We ran r²SCAN on Fe$_{8}$Co$_{7}$Ni (11$\bar{2}$0) (R3m) and found that its specific surface energy is 2.62 J m⁻².

We ran r²SCAN on Zr$_{7}$Ir$_{3}$ (P6$_{3}$mc) and found that its mean imaginary dielectric constant ε₂ due to interband transitions at wavelengths of 800 to 2500 nm is 54.

When a S antisite on the P site in CdInPS (R3m) is calculated with HSE06, the trap level E$_{t}$ − E$_{v}$ (+1/0) is 1.56 eV and the donor ionization energy (+1/0) is 0.01 eV.

When Ni$_{2}$Pd$_{3}$Cu (P4/mmm) is calculated with r2SCAN + SOC, the magnetic polarization J (spin only) is 0.39 T.

We ran r2SCAN+rVV10 on Hf$_{3}$NbC$_{2}$N$_{2}$ (Pmm2) and found that its near-Fermi-level density of states (DOS, window half-width ≈ 0.2 eV) is 0.237 states/eV per atom.

When GaScLi₂Se₄ (No. 82) is calculated with AM05 (remark: doubtful), the directional harmonic mean hole mass ⟨1/m$_{h}$*⟩⁻¹ is 1.308 m0.

We ran PBEsol on Ge2HfZrO6 (Pc) (2 + 2 superlattice) and found that its volume per atom is 14.0 Å^3/atom.

When RhIn$_{3}$ (P4$_{2}$/mnm) is calculated with r²SCAN, the average linear thermal expansion coefficient at 1000 K is 10.4 10⁻⁶/K and the average linear thermal expansion coefficient at 1300 K is 10.5 10⁻⁶/K.

We ran r²SCAN on a freestanding sheet of CdPb$_{5}$O$_{6}$ (on the lattice of CdSn5O6) and found that its mean nearest-neighbour (NN) spacing is 2.226 Å, its z$_{max}$ − z$_{min}$ of the atomic positions is 2.589 Å and its average distance from the Pb site to its 4 nearest neighbors is 2.294 Å.

When RhCu$_{2}$In (P4/mmm) is calculated with r2SCAN+SOC, the near-Fermi-level density of states (DOS, window half-width ≈ 0.4 eV) is 0.270 states/eV per atom.

We ran r²SCAN on CaRh$_{4}$In$_{8}$ (I4/mmm) and found that its ε$_{2}$ at 0.5 eV excluding the intraband (Drude) term is 83, its ε$_{2}$ at 0.75 eV excluding the intraband (Drude) term is 48, its ε$_{2}$ at 1 eV excluding the intraband (Drude) term is 31, its ε$_{2}$ at 1.25 eV excluding the intraband (Drude) term is 20, its ε$_{2}$ at 1.5 eV excluding the intraband (Drude) term is 13 and its ε$_{2}$ at 2 eV excluding the intraband (Drude) term is 10.

When 2H beta-gallium selenide is calculated with r²SCAN, the calculated min. direct gap is 1.60 eV. In the lab, it shows a smallest direct gap of 1.97 eV (powder, diffuse reflectance).

When Ba3Sr3As4P2 (P-62m) is calculated with r2SCAN+rVV10 shifted to the HSE06 gap, the calculated blueshift of the absorption onset from the bandgap is 0.97 eV, the direct-transition absorption onset at α = 10 × 10⁴ cm⁻¹ is 2.13 eV, the direct contribution to the absorption coefficient at 589 nm is 8.6 per μm and the limiting efficiency of a 0.5-micrometre-thick solar cell based on the direct absorption spectrum is 10.1 %.

When EuK₂P₄O₁₂ (No. 82) is calculated with r²SCAN, the net magnetic moment μ is 0.37 μ_B/atom.

We ran HSE06 on an oxygen divacancy in A-lanthanum oxide and found that its trap level E$_{t}$ − E$_{v}$ (-3/-4) is 5.04 eV and its trap depth E$_{c}$ − E$_{t}$ (-3/-4) is 0.27 eV.

We ran MACE-MPA-0 (machine-learned potential) on MnFeAl$_{2}$ (P4/mmm) (+2% biaxial strain in the (100) plane, other dimensions held) and found that its lowest zone-centre optic mode frequency (negative when imaginary) is 168.8 1/cm.